Q: What does DFT (r2SCAN) give for CaCd3Cs4F12 (Im-3m, No. 229)?
A: The distance to the convex hull is 0.0 meV/atom, the cohesive energy (E_coh) is 3.91 eV per atom and the volumetric mass density is 5.23 g/cc.

Task: estimate the DFT (PBEsol) result for CuScSe2 (R-3m, No. 166).
Answer: atomic volume 24.3 Å³/atom

Task: estimate the DFT (r2SCAN) result for AlCaGa2Zn (I-4m2, No. 119).
Answer: smallest gallium–gallium separation d_min 2.47 Å, distance between the nearest gallium and aluminum atoms 2.58 Å, distance between the nearest zinc and gallium atoms 2.58 Å and distance between the nearest calcium and gallium atoms 3.19 Å

Q: What does r2SCAN+U give for the (001) surface of NiO4Zn2 (P4122, No. 91) (spin-restricted)?
A: The γ_surf is 1.34 J/m^2.

Task: estimate the HSE06 with spin–orbit coupling result for positive charge carriers (holes) in CaGe4O9 (C2, No. 5) (remark: The holes are so heavy that they may hop rather than move in bands, which the calculation assumes).
Answer: maximum PF/τ at 300 K 17 ×10¹⁰ W/(m K² s), maximum PF/τ at 600 K 16 ×10¹⁰ W/(m K² s) and maximum PF/τ at 900 K 16 ×10¹⁰ W/(m K² s)

Task: estimate the DFT (r2SCAN) result for ordered YIn0.5Al0.5 (P4/mmm, No. 123).
Answer: interband contribution to ε2 at 3 eV 13 and interband contribution to ε2 at 5 eV 4.8

Task: estimate the optB86b-vdW result for a neutral Ni-on-Ga antisite in CaNi2Ga (P63/mmc) (32-atom cell).
Answer: N(E) within ~0.4 eV of EF 0.673 states/eV per atom

Q: What does DFT (r2SCAN) give for AlLa2Zn (P4/mmm, No. 123)?
A: The shear modulus of elasticity is 26.2 GPa, the tensile modulus is 66.5 GPa, the Poisson ratio is 0.27, the volumetric mass density is 5.66 g/cc, the bulk modulus under hydrostatic loading is 47.4 GPa and the elastic anisotropy index Aᵁ is 1.1.

Q: What does DFT (r2SCAN) give for Sr2Cu2Al3 (C2/m)?
A: The interband contribution to ε2 at 0.5 eV is 49, the interband contribution to ε2 at 0.75 eV is 32, the interband contribution to ε2 at 1 eV is 26, the interband contribution to ε2 at 1.25 eV is 23, the interband contribution to ε2 at 1.5 eV is 20 and the interband contribution to ε2 at 2 eV is 16.

Q: What does r2SCAN+U and HSE06 give for CoGa2InO6 (C2/c, No. 15)?
A: The high-frequency relative permittivity is 4.42, the ε_ionic is 7.91, the RI is 2.10, the birefringence δ is 0.243, the below-gap reflectance is 0.126 and the electronic polarizability is 14.7 Å³ per formula unit.

Q: What does hybrid DFT (HSE06) give for a vacancy of As next to interstitial H in zinc-blende GaAs (F-43m) (remark: v_As–H_i(-2) can rearrange into a lower defect; v_As–H_i can rearrange into a lower defect; v_As can rearrange into a lower defect)?
A: The complex binding energy (V_As′ + H_i′ -> (V_As-H_i)′′, positive if bound) is 1.47 eV.

Task: estimate the r2SCAN+rVV10 result for Ba3NaS6Ta (R-3c, No. 167).
Answer: theoretical band-gap energy 1.63 eV

Task: estimate the r2SCAN with the coupling to phonons result for Er2NiS (Cmcm, No. 63).
Answer: r2SCAN electronic specific heat coefficient γ, including any spin-orbit correction 8.70 mJ/(mol K²)

Task: estimate the r2SCAN+D3(BJ) result for the (001) surface of BiMg6Sn5 (Immm, No. 71) (14.5 Å thick layer) (remark: doubtful: the cells may differ in a second way, such as a distortion that only some of them made, so their differences needn't come from the stated change).
Answer: N(E) within ~0.2 eV of EF 0.393 states/eV per atom

Q: What does r2SCAN+rVV10 give for C13H15BrF4N2 (Cc)?
A: The average QTAIM atomic volume of C is 8.1 Å^3, the average QTAIM atomic volume of H is 5.9 Å^3, the average QTAIM atomic volume of N is 9.4 Å^3, the average QTAIM atomic volume of Br is 39.7 Å^3 and the average QTAIM atomic volume of F is 15.7 Å^3.

Task: estimate the DFT (r2SCAN) result for Ba2Rh2Sn (C2/c, No. 15).
Answer: spectral width of the hyperbolic regime 0.00 eV and mean imaginary part of the interband dielectric function from 800 to 2500 nm 24

As measured, Al2Ca3O6 (β, Pa-3) has a density of 3.04 g/cm³.
Task: estimate the r2SCANh result for Al2Ca3O6 (P21, No. 4).
Answer: theoretical minimum direct band gap 5.72 eV, volumetric mass density 3.00 g/cc and energy relative to the most stable decomposition products 85 meV/atom

Task: estimate the r2SCAN+rVV10 result for WSi2(110)/monolayer PdSe2 (remark: the sheet didn't stay whole).
Answer: rigid work of separation 2.798 J/m^2, monolayer–substrate separation 2.57 Å, WF of the contact 4.296 eV and E_vac(with sheet) − E_vac(without sheet) 0.873 eV

Task: estimate the DFT (r2SCAN) result for the (10-1) surface of SnC6P2H18Cl4 (P21/c, No. 14).
Answer: γ_surf 0.06 J/m^2

Q: What does DFT (r2SCAN) give for Sb2Ta3V3 (R32, No. 155)?
A: The principal EFG component Vzz at the Ta site is -4.47 ×10²¹ V/m², the asymmetry parameter η of the Ta EFG tensor is 0.46, the unsigned quadrupole coupling constant (QCC) of Ta is 342 MHz, the highest NQR transition frequency for Ta is 71.8 MHz, the principal EFG component Vzz at the V site is -3.71 ×10²¹ V/m² and the asymmetry parameter η of the V EFG tensor is 0.07.

Q: What does DFT (r2SCAN) give for the (0001) surface of AlIr3Y2 (R-3m, No. 166) (Y-terminated, with 3 Ir beneath)?
A: The vacuum work function is 2.25 eV.

When CaNO2Ta (orthorhombic perovskite, Pnma) is measured, the band gap is 2.4 eV (powder, diffuse reflectance).
Q: What does B3LYP give for CaNO2Ta (Pmc21, No. 26)?
A: The theoretical band-gap energy is 3.28 eV.

Task: estimate the HSE06 with spin–orbit coupling result for conduction-band electrons in CaGaLiN2 (P21/c, No. 14).
Answer: thermoelectric power (TEP) at 900 K with doping of 1e+18 per cubic centimetre -528 uV/K, thermoelectric power (TEP) at 900 K with doping of 1e+19 per cubic centimetre -337 uV/K, thermoelectric power (TEP) at 900 K with doping of 1e+20 per cubic centimetre -192 uV/K and thermoelectric power (TEP) at 900 K with doping of 1e+21 per cubic centimetre -112 uV/K

Task: estimate the DFT (PBEsol) result for CoFe3Ni6Pd2 (P4mm, No. 99).
Answer: net magnetic moment μ 1.23 μB/atom